CuPt₄Ni in P4/mmm, tetragonal | r2SCAN | elastic stiffness constant C11: 400 GPa | elastic stiffness constant C12: 148 GPa | elastic stiffness constant C13: 198 GPa | elastic stiffness constant C33: 291 GPa | elastic stiffness constant C44: 104 GPa | elastic stiffness constant C66: 68.6 GPa
WO₃ (0 0 1) surface in P4/nmm, tetragonal, terminated by a half layer of O over W | r2SCAN | E_surf: 0.39 J/m²
quadruple perovskite Cu₃Fe₄LaO₁₂ | HSE12s (remark: doubtful) | maximum site-projected spin moment: 4.065 μB; vs observed: ordered moment 4 μB (for Fe, 50 K, neutron powder diffraction)
Au₅SbS₄ in R3, rhombohedral | r2SCAN+rVV10 | density: 7.77 g/cc | energy above the convex hull of competing phases: 140 meV per atom | cohesive energy: 3.40 eV per atom
ScVO4 in Cmcm, electrons | HSE06 with spin–orbit coupling | maximum PF/τ at 300 K with a Seebeck coefficient of at least 100 μV/K in magnitude: 4.9 ×10¹⁰ W/(m K² s)
Ca₅SrO₆ in C2/m, monoclinic, Hᵢ defect | HSE06 | charge-state transition level (+/-) referenced to the VBM: 3.64 eV | charge-state transition level (+/-) under the CBM: 1.55 eV
Bi4Ge3O12 in I-43d, interstitial Bi | r2SCAN with HSE06 band edges | zero-phonon line energy E_ZPL for capture of an electron by the defect with charge +2: 2.52 eV | dFC (electron capture, initial charge state +2): 1.41 eV | luminescence band maximum for radiative capture of an electron by the defect with charge +2: 1.11 eV | emission FWHM at 300 K for electron capture in charge state +2: 0.66 eV
Mg2SeTe in R3m | PBEsol on HSE06 bands with spin–orbit coupling | mean mobility of electrons over crystal directions at 300 K: 322.9 cm²/(V s) | μe in the basal plane at 300 K: 315.0 cm²/(V s) | electron mobility μe in the c direction at 300 K: 338.8 cm²/(V s) | hole mobility μh at 300 K (averaged over directions): 36.44 cm²/(V s) | hole mobility in the ab plane at 300 K: 53.50 cm²/(V s) | hole mobility parallel to c at T = 300 K: 2.307 cm²/(V s)
NaGe₂N₃ in Cmc2₁, orthorhombic | r2SCAN | per-axis rms displacement of Na atoms from equilibrium at 0 K: 0.061 angstrom | per-axis rms displacement of Ge atoms from equilibrium at 0 K: 0.033 angstrom | per-axis rms displacement of N atoms from equilibrium at 0 K: 0.053 angstrom
TiBr2Cl in Amm2, +1% biaxial strain in the (100) plane | HSE06+D3 | calculated minimum direct energy gap: 1.712 eV | elastic strain energy: 0.324 meV per atom | mean biaxial stress (tension positive): 0.190 GPa
rhombohedral RbIO₃(112̄0) on an orthorhombic Bi₂S₃(100) substrate | r2SCAN+rVV10 with HSE06 band edges | VBO (RbIO₃ relative to Bi₂S₃): -0.692 eV
rock-salt TbS | r2SCAN | C_abs/V of a small sphere in water (400–700 nm): 69 μm²/μm³ | C_abs/V of a small sphere in water (700–1350 nm): 1.7 μm²/μm³
GaRh₂Sc₄ in R3̄m, rhombohedral | r2SCAN | Ga 4p electron count per atom (filled states): 2.8 | gallium 4p band centre (filled states only, Fermi level at zero): -2.37 eV
Sn₃Ga₃Ag₂ in C222, orthorhombic | r2SCAN (remark: doubtful: the k-mesh, or the interpolation on it, may be too coarse) | a: 6.248 angstrom | lattice parameter b: 8.391 angstrom | unit-cell parameter c: 6.514 angstrom
WLu₂O₆ in P4₂/mnm, tetragonal | r2SCAN | bulk modulus: 188 GPa
LiZn(CO₃)(OH) in Pmn2₁, orthorhombic, neutral Va_Li defect, Li-rich | r2SCAN | unrelaxed defect formation energy: 5.74 eV | net magnetic moment change Δμ: 1 μB
Ba2MgZnSb4 in I-4m2 | r2SCAN+rVV10 | calculated band gap: 0.00 eV
In₃AuPd₁₂ in P4/mmm, tetragonal | r2SCAN | lightness (L*): 82 | CIELAB red-green coordinate a*: -1 | CIELAB b*: 4 | CIELAB chroma C*: 4
Ni₃La₇ in P6₃mc, hexagonal | r2SCAN | elastic stiffness constant C11: 50.4 GPa | elastic stiffness constant C12: 46.3 GPa | elastic stiffness constant C13: 30.2 GPa | elastic stiffness constant C33: 59.9 GPa | elastic stiffness constant C44: 9.4 GPa
Sr2CaMoO6 in P21/c, holes | HSE06 with spin–orbit coupling (remark: The holes are so heavy that they may hop rather than move in bands, which the calculation assumes) | absolute Seebeck coefficient S(T = 900 K) at doping level N = 1e+18 cm⁻³: 906 μV/K | absolute Seebeck coefficient S(T = 900 K) at doping level N = 1e+19 cm⁻³: 708 μV/K | absolute Seebeck coefficient S(T = 900 K) at doping level N = 1e+20 cm⁻³: 510 μV/K | absolute Seebeck coefficient S(T = 900 K) at doping level N = 1e+21 cm⁻³: 312 μV/K
PtHoGe₂ in Immm, orthorhombic | r2SCAN | Ho 5d PDOS at EF (states/eV/Ho atom): 0.37 | Pt 5d PDOS at EF (states/eV/Pt atom): 0.14 | Ge 4s PDOS at EF (states/eV/Ge atom): 0.029 | Ge 4p PDOS at EF (states/eV/Ge atom): 0.19
AgPSe in Pnma, orthorhombic, hole carriers | r2SCAN with spin–orbit coupling (remark: The undoped crystal's own electrons and holes change the coefficient by 10 μV/K or more up to 10²⁰ per cm³ at 300 K, up to 10²⁰ at 600 K and up to 10²¹ at 900 K, and the second set's often at heavier doping and lower temperature too. Those values, of which some even have their sign reversed, hang on the overlap, and on giving electrons and holes the same relaxation time. r2SCAN can close a real gap) | absolute Seebeck coefficient S(T = 600 K) at doping level N = 1e+18 cm⁻³: -40 μV/K | absolute Seebeck coefficient S(T = 600 K) at doping level N = 1e+19 cm⁻³: -38 μV/K | absolute Seebeck coefficient S(T = 600 K) at doping level N = 1e+20 cm⁻³: -27 μV/K | absolute Seebeck coefficient S(T = 600 K) at doping level N = 1e+21 cm⁻³: 47 μV/K
chalcopyrite SnBeN₂ | r2SCAN | density: 5.87 g/cc | energy above the convex hull of competing phases: 85 meV per atom | cohesive energy: 4.59 eV per atom
ordered RuAs₀.₅P₁.₅ in Pm, monoclinic | r2SCAN | longitudinal e_max: 0.11 C m⁻² | max. longitudinal piezo coefficient d: 0.4 pC/N | maximum shear piezoelectric coefficient d: 0.8 pC/N | hydrostatic d coefficient magnitude: 0.4 pC/N | largest longitudinal piezoelectric voltage constant: 1.4 mV m/N | max. thickness-mode k²: 0.0 %